DFT results

Within PBEsol+DMFT at 600 K, beta-cobalt(II) pyroarsenate is found to have a spectral weight on magnetic ions normalised to the total at the poorer edge of the DMFT energy gap, assigned 0 if there is no gap or a broad band sets it of 0.0 % and an average long-lived magnetic moment of the Co atoms from DMFT of 2.9 μB.

Within r2SCAN, KBaSb$_{2}$O$_{6}$ (space group Fm-3m) is found to have a lowest plasma energy ħω_p over all polarisations of 4.10 eV, a solar absorptivity of a planar surface of 43 %, a −Re(ε)/Im(ε) at a wavelength of 633 nm of 1.34, a reflectivity at 633 nm of 56 %, a light transmittance τ$_{v}$ of a layer of thickness 10 nm under daylight illumination of 98 % and a polarization contrast in reflectance at 633 nm of 0 points.

NbAlN2 (space group P-3m1) (+2.4% biaxial strain in the (0001) plane) was studied in MACE-MPA-0 (machine-learned potential), where its volume per atom equals 10.3 Å³ per atom.

MgGeO2 (space group R-3m) was studied in HSE06@PBE, where its computed electronic band gap equals 1.92 eV.

NH4CdCl3-type rubidium tin triiodide was studied in HSE06, where its computed electronic band gap equals 2.58 eV.

Measurements on Li5AlO4 (phase not stated) find a density of 2.22 g/cm³. Within r2SCAN, Li5AlO4 (space group Pmmn) is found to have a ρ of 2.27 g/cm³, a ΔE vs. competing phases of 5 meV per atom and an atomization energy per atom of 4.67 eV/atom.

Experimentally, unstrained SiO2 (P3121) has a volume of 12.58 Å³/atom (diffraction). α-quartz silicon(IV) oxide ((0001)-plane biaxial strain: +0.5%) was studied in PBEsol, where its volume per atom equals 13.0 Å³ per atom.

Within r2SCAN, LiP2 (space group C2/m) is found to have a heat of formation of -0.40 eV/atom.